Electron affinity
- hydrogen: 0.75 eV
- helium: no stable anion